First-principles data

Formula  Symmetry  System  Theory  Remark  Result  lab value
AlNbO6Sr2  Fm-3m  Ba at the Sr position, 1-in-8 replacement  hybrid DFT (HSE06)  -  theoretical largest energy gap near the Fermi level 4.603 eV; theoretical energy gap between occupied and unoccupied states 4.603 eV  -
Mn3O14P4Sr  P2_1/c  -  r2SCAN+U  -  net magnetization 0.22 T  -
Th2Cd3Sn3  Pmmm  -  DFT (r2SCAN)  -  450 nm reflectance 57 %; 550 nm reflectance 63 %; 633 nm reflectance 65 %; 650 nm reflectance 65 %  -
BeCs8O16Ti4Zn3  Pm  -  DFT (r2SCAN)  -  ΔE_f -2.4 eV atom⁻¹  -
Ag2Cl9K3V  P-3m1  -  hybrid DFT (HSE06)  -  magnitude of the largest V magnetic moment within atomic spheres 1.77 Bohr magnetons; magnitude of the largest Ag magnetic moment within atomic spheres 0.20 Bohr magnetons; magnitude of the largest Cl magnetic moment within atomic spheres 0.14 Bohr magnetons  -
AuCu2Y5  I4/mcm  -  DFT (r2SCAN)  -  mean Bader atomic volume of yttrium 19.6 Å3; mean Bader atomic volume of copper 28.3 Å3; mean Bader atomic volume of gold 42.4 Å3  -
Cu3Ge4InSr2  P-4m2  -  DFT (r2SCAN)  -  mean ε2 over 800–2500 nm (interband only, no Drude term) 21  -
C2N2O2Sr  R3c  electron carriers  HSE06+SOC  -  S at carrier concentration 1e+18 cm⁻³ and T = 300 K -712 μV/K; S at carrier concentration 1e+19 cm⁻³ and T = 300 K -514 μV/K; S at carrier concentration 1e+20 cm⁻³ and T = 300 K -316 μV/K; S at carrier concentration 1e+21 cm⁻³ and T = 300 K -119 μV/K  -
Hf2AlC  R-3m  -  DFT (r2SCAN)  -  ΔE_f -0.7 eV atom⁻¹  -
IO6RbRh  P312  -  r2SCAN shifted to the HSE06 gap  -  n_o(589 nm) 2.60; c-axis refractive index at 589 nm 1.91  -
CdMg2O4Zn  I-42m  under biaxial strain of +1.6% in the (001) plane  DFT (r2SCAN)  -  lowest Γ-point phonon frequency excluding acoustic modes (imaginary reported as negative) 127.9 cm⁻¹; orientationally averaged electronic relative permittivity ε_r,∞ 3.704; long-wavelength refractive index n_∞ averaged over polarisation directions 1.925  -
Al3Ru5  P-6m2  -  DFT-PBEsol  -  lowest Γ-point phonon frequency excluding acoustic modes (imaginary reported as negative) 62.31 cm⁻¹  -
AgNiS3Sb  P2_12_12_1  Ni monovacancy, growth conditions most conducive to defect formation  r2SCAN with HSE06 band edges  further charges may be stable  defect formation energy ΔH_D,q (q = +2, E_F = E_V) 1.27 eV; defect formation energy ΔH_D,q (q = 0, E_F = E_V) 1.38 eV; defect formation energy ΔH_D,q (q = -2, E_F = E_V) 2.99 eV  -
O6Se2Ti  P2_1/c  Ga at the Ti position, growth conditions most conducive to defect formation  r2SCAN with HSE06 band edges  -  defect formation energy ΔH_D,q (q = +1, E_F = E_V) 1.29 eV; defect formation energy ΔH_D,q (q = 0, E_F = E_V) 1.37 eV; defect formation energy ΔH_D,q (q = -1, E_F = E_V) 2.27 eV  -
Zr6CCl14  Cmce  -  DFT (r2SCAN)  -  number of 4d electrons per zirconium atom in filled states 2.7; number of 2p electrons per carbon atom in filled states 3.2; DOS-weighted average of E − E_VBM over occupied C 2p states -3.32 eV; number of 3p electrons per chlorine atom in filled states 5.4; DOS-weighted average of E − E_VBM over occupied Cl 3p states -4.17 eV  -
ordered Hg0.5Cd0.5Se  P3m1  -  r2SCAN+rVV10  -  elastic modulus c11 71.8 GPa; elastic modulus c12 47.8 GPa; elastic modulus c13 39.6 GPa; elastic modulus c33 82.4 GPa; elastic modulus c44 11.0 GPa; elastic modulus c14 0.3 GPa  -
B2Cl8CsLi  R-3  -  r2SCAN+rVV10 shifted to the HSE06 gap  -  energy at which direct absorption first reaches 1 per micrometre 7.74 eV; theoretical absorption onset relative to the band gap 0.04 eV; energy at which direct absorption first reaches 10 per micrometre 8.00 eV; α_dir(589 nm) 0.00 per μm; ideal solar cell efficiency η (thickness L = 0.5 μm, direct absorption) 0.0 %  -
Ca2SiS4  Pnma  interstitial H, in the growth that favours it most  r2SCAN with HSE06 band edges  -  ΔH_f (E_F = E_VBM + E_g/2) 1.78 eV  -
Ag2AlGaLa  P4/nmm  -  DFT (r2SCAN)  -  plasma energy 4.72 eV; √⟨v_F²⟩ 5.38 ×10⁵ m/s; λ × ρ_0 12.8 ×10⁻¹⁶ Ω m²; lowest Drude plasma frequency 3.58 eV; maximum plasma frequency 5.20 eV; resistivity scaling figure of merit ρλ for the best axis 10.8 ×10⁻¹⁶ Ω m²  -
ZnAlON  Pmc21  O on N's site  hybrid DFT (HSE06)  -  charge-state transition level (+/0) referenced to the VBM 3.40 eV; charge-state transition level (+/0) under the CBM 0.05 eV  -
NiPd3  Pm-3m  double counting: fixed, bands: r2scan, kelvin: 600  r2SCAN+DMFT at 600 K with a fixed double counting  -  magnetic-ion share of the DMFT DOS at the gap edge where that share is smaller (0 if gapless or if a wide band sets the gap) 0.00 %  -
SrInBF6  P1  sheet, 2 layers  r2SCAN+rVV10  -  CBM effective mass 0.66 mₑ  -
Ba2N2Si  Cmce  -  DFT (r2SCAN)  without LO-TO splitting  highest-frequency Γ mode without LO–TO splitting 852 cm⁻¹  -
Au2MnPd  P4/mmm  -  r2SCAN+SOC  -  palladium orbital moment m_orb for S ∥ c 0.014 Bohr magnetons; gold orbital moment m_orb for S ∥ c 0.019 Bohr magnetons; Au orbital moment for magnetization along the a axis 0.028 Bohr magnetons  -
BaCu2Te2  Pnma  (210) slab  r2SCAN+rVV10  -  surface energy γ 0.6 J/m^2  -
GeN3Ti4  P6_3/mmc  -  hybrid DFT (HSE06)  -  theoretical band gap E_g 0.0 eV  -
Mo2Ni6O17Sb2  P-1  -  r2SCAN+U+rVV10  -  largest local moment 1.70 Bohr magnetons; net magnetization 0.00 T; energy by which FM order is favored over the best competing order -23 meV per magnetic atom  -
amorphous boron-carbon-nitrogen (55 at.% B, 28 at.% C and 17 at.% N, mass density 2.530 g cm⁻³)  -  -  r2SCAN+rVV10  a learned potential made the glass  average Born effective charge of B 1.64 e; average Born effective charge of C -1.76 e; average Born effective charge of N -2.38 e  -
In2Mg3Ti3  Amm2  -  DFT (r2SCAN)  -  atomic volume 20 A^3/atom  -
amorphous SiO2  -  Sn on Si's site  hybrid DFT (HSE06)  this method missed its lab check; a learned potential made the glass; HSE06 spreads holes too much in silica; often inside a band  standard deviation over sites of the vertical charge transition level above the VBM, charge -1 to -2 0.14 eV  -
La2Pd3PtSb4  P-4m2  -  hybrid DFT (HSE06)  -  theoretical band gap E_g 0.0 eV  -
clinocervantite (O2Sb)  -  -  DFT (r2SCAN)  -  bulk modulus B_0 103 GPa  bulk modulus 105 GPa (powder, 296 K, synchrotron XRD in a diamond anvil cell)